Calculated properties

When a random alloy of Ti1.25Mn3.75Ge3 in P63/mcm is calculated with DFT (r2SCAN), the cell volume per atom is 15 Å3/atom.
When cubic perovskite BaNbO3 in Pm-3m, No. 221 is calculated with DFT-LDA, the cell volume per atom is 13 Å3/atom. As measured, it has a volume of 13.18 Å³/atom (diffraction).
When rhombohedral LaClAt2 in R3m, No. 160 is calculated with vdW-DF2, the cell volume per atom is 44 Å3/atom.
When hexagonal ordered SrAgP0.5As0.5 in P-6m2, No. 187 (under 1 GPa) is calculated with DFT (PBEsol), the cell volume per atom is 23 Å3/atom.
We ran MACE-MPA-0 (machine-learned potential) on monoclinic Ta10AgAu in C2/m, No. 12 and found that its cell volume per atom is 18 Å3/atom.
When rhombohedral CsCu2BiCl6 in R-3, No. 148 (-3% strain applied along the [0001] axis) is calculated with DFT (r2SCAN), the cell volume per atom is 33 Å3/atom.
We ran DFT (r2SCAN) on cubic Be4N2Se in Fd-3m, No. 227 and found that its cell volume per atom is 9 Å3/atom.
We ran r²SCAN+rVV10 on CaGeCl4 in C2/m and found that its cell volume per atom is 26 Å3/atom.
We ran r²SCAN+rVV10 on BeGa2GeN4 in I-4 and found that its cell volume per atom is 10 Å3/atom.
We ran DFT (r2SCAN) on hexagonal ScZr7 in P-6m2, No. 187 and found that its cell volume per atom is 24 Å3/atom.
When monoclinic Ca5MgTe5S in Cm, No. 8 is calculated with DFT (PBEsol), the cell volume per atom is 29 Å3/atom.
We ran SevenNet-0 (machine-learned potential) on rhombohedral ScTi2CrO6 in R3, No. 146 and found that its cell volume per atom is 11 Å3/atom.
When orthorhombic YNb2O5N in Pnma, No. 62 is calculated with hybrid DFT (HSE06), the cell volume per atom is 12 Å3/atom.
We ran DFT (r2SCAN) on orthorhombic Pt2GaCrO8 in Cmmm, No. 65 and found that its cell volume per atom is 10 Å3/atom.
We ran mBEEF on rhombohedral LaCo2Al in R-3m, No. 166 and found that its cell volume per atom is 19 Å3/atom.
We ran DFT (r2SCAN) on monoclinic ordered ZnS0.5Se0.25Te0.25 in Cm, No. 8 and found that its cell volume per atom is 22 Å3/atom.
When orthorhombic TaNb5Mo6 in Immm, No. 71 (+1.5% equibiaxial strain in (100)) is calculated with SevenNet-0 (machine-learned potential), the cell volume per atom is 17 Å3/atom.
We ran DFT (r2SCAN) on tetragonal calcium metatantalate (CaTa2O6) in P4_2/mnm, No. 136 and found that its cell volume per atom is 13 Å3/atom. In experiments on CaTa2O6 (Pnma), the volume is 12.41 Å³/atom (diffraction).
We ran DFT (PBEsol) on tetragonal ordered CuIn0.5Al0.5S2 in I-42m, No. 121 and found that its cell volume per atom is 19 Å3/atom.
When rhombohedral CaTiSb2 in R3m, No. 160 is calculated with DFT (r2SCAN), the cell volume per atom is 27 Å3/atom.
We ran r²SCAN+U on tetragonal LaNiO3 in P4/mbm, No. 127 and found that its cell volume per atom is 11 Å3/atom. Experiment gives LaNiO3 (R-3c) a volume of 11.25 Å³/atom (diffraction).
When monoclinic RuBiSb in P2_1/c, No. 14 is calculated with DFT (PBEsol), the cell volume per atom is 22 Å3/atom.
When tetragonal Ti2FeAuCo2Al2 in P-4m2, No. 115 (+1.5% equibiaxial strain in (001)) is calculated with DFT (PBEsol), the cell volume per atom is 13 Å3/atom.
When cubic uranium(IV) oxide is calculated with BEEF-vdW, the cell volume per atom is 14 Å3/atom. Experiment gives UO2 (Fm-3m) a volume of 13.63 Å³/atom (diffraction).